DFT results

formula  space group  case  method  remark  result  expt.
alpha-MoB  -  T/K = 300  r²SCAN  -  median phonon MFP for thermal transport 97 nm; median group velocity vg of the heat carriers 4.1 km s⁻¹; median phonon lifetime (heat-carrying modes) 26 ps  -
GeAsSe  #52  n-type carriers  HSE06 with spin–orbit coupling  -  thermopower at 300 K for a doping level of 1e+18 cm⁻³ -532 μV K⁻¹; thermopower at 300 K for a doping level of 1e+19 cm⁻³ -337 μV K⁻¹; thermopower at 300 K for a doping level of 1e+20 cm⁻³ -169 μV K⁻¹; thermopower at 300 K for a doping level of 1e+21 cm⁻³ -51 μV K⁻¹  -
KAg2Br3  Pmmn  -  r²SCAN+rVV10  -  n-type DOS effective mass 0.32 m_e; Nc at 300 K 4.5e+18 cm⁻³; energy separation between the two lowest conduction bands 1.02 eV; hole mass 1.5 m_e; hole DOS effective mass 6.7 m_e; NV (300 K) 4.4e+20 cm⁻³  -
V5W4  P-3m1  -  PET-MAD-S 1.6 (machine-learned potential)  -  formation enthalpy -0.12 eV/atom  -
ZnFeGe  #47  -  r²SCAN  -  average Fe Bader charge 0.08 e; average Zn Bader charge 0.16 e; average Ge Bader charge -0.24 e  -
RbAsSe₂  #15  -  r²SCAN+rVV10 shifted to the HSE06 gap  -  refractive index at 589 nm at 31° to the c axis 2.53; index of refraction at 589 nm along a principal axis tilted 43° from a 2.62; n (E ∥ b, λ = 589 nm) 2.71  -
Co3Si  Cmcm  -  r²SCAN  -  shortest Co–Si bond length 2.30 Å; nearest-neighbour Co–Co distance 2.37 Å  -
Y₈C₃Te₂  #12  -  r²SCAN  -  total spin moment (SOC included) 2.55 μB per formula unit  -
YWB4  Pbam  -  r²SCAN  -  orientationally averaged clamped-ion permittivity 29.15  -
Ga₇ZnAg₃  #12  -  r²SCAN  -  Ag 4d orbital occupancy per atom 9.7; EF-referenced center of mass of the occupied Ag 4d partial DOS -5.29 eV; Zn 3d orbital occupancy per atom 9.9; EF-referenced center of mass of the occupied Zn 3d partial DOS -8.00 eV; Ga 4s orbital occupancy per atom 1.2; EF-referenced center of mass of the occupied Ga 4s partial DOS -6.23 eV  -
KCl  -  -  BEEF-vdW  -  isotropic modulus of rigidity 9.63 GPa; E (polycrystalline average) 24.3 GPa; isotropic transverse contraction ratio 0.262; elastic stiffness constant C11 38.9 GPa; elastic stiffness constant C12 6.1 GPa; elastic stiffness constant C13 6.1 GPa  shear modulus = 9.5 GPa (rock salt, 295 K, Hill average from single-crystal elastic constants, ultrasonic pulse), Young's modulus = 25 GPa (cubic, 293 K, polycrystal average from single-crystal data), Poisson's ratio = 0.277 (isotropic average of measured elastic constants), C11 = 40.5 GPa (298 K, isothermal), C12 = 7.05 GPa (sylvite, single crystal, 298 K)
Pt₂Sn₂S₇Te  #8  -  PET-MAD-S 1.6 (machine-learned potential)  -  Voigt–Reuss–Hill shear modulus 26.77 GPa; VRH Young's modulus 67.42 GPa; Voigt-Reuss-Hill Poisson ratio ν_VRH 0.260; speed of sound (longitudinal, polycrystalline) 3.765 km s⁻¹; transverse elastic wave velocity in the polycrystal 2.146 km s⁻¹; elastic Debye temperature θD 248.5 K  -
B2 MgLi  #221  -  r²SCAN+rVV10  -  bulk elastic modulus 27 GPa  -
MgScZr2  -  (110) film, about 9 Å thick  GGA-PBEsol  -  average DOS within approximately ±0.2 eV of the Fermi level 1.445 states/eV per atom  -
VCaO₂  #166  -  Boltzmann equation in r²SCAN+U  without scattering by spins  lattice thermal conductivity anisotropy κ_max/κ_min at 300 K (r2SCAN+U, BTE) 1.23; smallest principal value of the lattice thermal conductivity tensor at 300 K from the Boltzmann transport equation with r²SCAN+U 26.99 W m-1 K-1; r2SCAN+U direction-averaged lattice thermal conductivity κL at 300 K 31.05 W m-1 K-1  -
Sn₁₆Zn₁₅OsSb₃₂  #81  -  GGA-PBEsol  -  crystal density 5.83 g/cm^3; signed distance to the hull of all other phases (positive above) 44 meV/atom; electronic density of states at the Fermi level N(EF) 0.08 per eV per atom  -
LaAuO  P4/nmm  Cl on O's site  HSE  The perfect crystal gains by a distortion that a defect or a carrier set off in another calculation, so it is probably unstable at 0 K, and these numbers are for the undistorted form  ε(0/+) − Ev 0.38 eV; Ec − ε(0/+) 0.00 eV  -
TaTi₃N₄ (100) surface  #221  -  r²SCAN  on the TiTaN2 side of (100), with the saddle 0.38 eV below the gas  DFT-r2SCAN reaction barrier for H₂O dissociation starting from the free molecule and clean surface 0.00 eV  -
PdNi₃Ti₂HfAs₄  #6  -  r²SCAN with spin–orbit coupling  The undoped crystal's own electrons and holes change the coefficient by 10 μV/K or more up to 10²⁰ per cm³ at 300 K, up to 10²¹ at 600 K and up to 10²¹ at 900 K, and the second set's often at heavier doping and lower temperature too. Those values, of which some even have their sign reversed, hang on the overlap, and on giving electrons and holes the same relaxation time. r2SCAN can close a real gap. HSE06 gives these bands no gap  Seebeck coefficient at zero doping and 300 K with 1/τ(E) ∝ DOS(E) 23 μV K⁻¹; Seebeck coefficient at zero doping and 600 K with 1/τ(E) ∝ DOS(E) 35 μV K⁻¹; Seebeck coefficient at zero doping and 900 K with 1/τ(E) ∝ DOS(E) 41 μV K⁻¹  -
ordered Mg₀.₂₅Hg₀.₇₅Te  #121  n-type carriers  r²SCAN with spin–orbit coupling  The undoped crystal's own electrons and holes change the coefficient by 10 μV/K or more up to 10¹⁸ per cm³ at 600 K and up to 10¹⁸ at 900 K, and the second set's often at heavier doping and lower temperature too. Those values hang on the gap, and on giving electrons and holes the same relaxation time. r2SCAN usually makes a gap too narrow. HSE06 gives these bands a gap of 0.54 eV  (S²σ/τ)_max at T = 300 K 0.62 ×10¹⁰ W/(m K² s); (S²σ/τ)_max at T = 600 K 1.9 ×10¹⁰ W/(m K² s); (S²σ/τ)_max at T = 900 K 4.6 ×10¹⁰ W/(m K² s)  -
K5H4Br  R-3m  -  r²SCAN+rVV10 shifted to the HSE06 gap  -  ordinary index no at 589 nm (E ⊥ c) 1.63; n (E ∥ c, λ = 589 nm) 1.64  -
Ba2CdO3  C2/c  on the lattice of Ba2ZnO3  GGA-PBEsol  without LO-TO splitting  highest-frequency Γ mode without LO–TO splitting 637 cm⁻¹  -
AlCa₃Na₃Sb₄ (10-10) surface  #186  -  r²SCAN  on (10−10), C next to Ca and Na, H to Sb  adsorption energy ΔE_ads of CH₄ dissociated into neighboring fragments, calculated with r2SCAN 1.24 eV  -
Sc₄CNO₂  #139  -  GGA-PBEsol  -  average DOS within approximately ±0.2 eV of the Fermi level 0.185 states/eV per atom; Voigt–Reuss–Hill shear modulus 150.8 GPa; VRH Young's modulus 360.0 GPa; elastic stiffness constant C11 401.4 GPa; elastic stiffness constant C12 91.02 GPa; elastic stiffness constant C13 85.28 GPa  -